Computed values

DFT-r2SCAN predicts that Sc2GaTe (Cmcm) has an imaginary part of the interband dielectric function at 3 eV of 8.0 and an imaginary part of the interband dielectric function at 5 eV of 10.
HSE06+SOC predicts that CaSn2S3 (I4/mmm) has a thermoelectric power of the undoped crystal parallel to the a axis at 300 K of 227 μV K⁻¹, a thermoelectric power of the undoped crystal parallel to the a axis at 600 K of 110 μV K⁻¹, a thermoelectric power of the undoped crystal parallel to the a axis at 900 K of 75 μV K⁻¹, a thermoelectric power of the undoped crystal parallel to the c axis at 300 K of 334 μV K⁻¹ and a thermoelectric power of the undoped crystal parallel to the c axis at 600 K of 80 μV K⁻¹.
DFT-r2SCAN gives neodymium hexaboride (NdB6) (Pm-3m) a volume of 10.1 Å³/atom. As measured, NdB6 (Pm-3m) has a volume of 10.05 Å³/atom (diffraction).
DFT-r2SCAN predicts that TaRhIrCu (F-43m) has a number of 5d electrons per tantalum atom in filled states of 3.8, a Ta 5d-band center vs. E_F (occupied states) of -3.94 eV, a number of 4d electrons per rhodium atom in filled states of 8.3, a Rh 4d-band center vs. E_F (occupied states) of -3.42 eV, a number of 5d electrons per iridium atom in filled states of 8.0 and an Ir 5d-band center vs. E_F (occupied states) of -3.71 eV.
r2SCAN+D4 gives beta-gallium monoselenide (P6_3/mmc) an exfoliation energy of 14.6 meV Å⁻² and an exfoliation energy without dispersion correction of 2.85 meV Å⁻².
r2SCAN+rVV10 with HSE06 band edges predicts that cubic Mg2Si(110) on a cubic YNiSb(110) substrate has a valence-band edge of Mg2Si above that of YNiSb of -0.341 eV and a conduction-band edge of Mg2Si above that of YNiSb of -0.204 eV.
SevenNet-l3i5 (machine-learned potential) predicts that Cd2OTe (I-42d) has a volume of 24.7 Å³/atom.
DFT-r2SCAN gives Cu5O2(PO4)2 (P-1) a formation energy per atom of -1.45 eV/atom.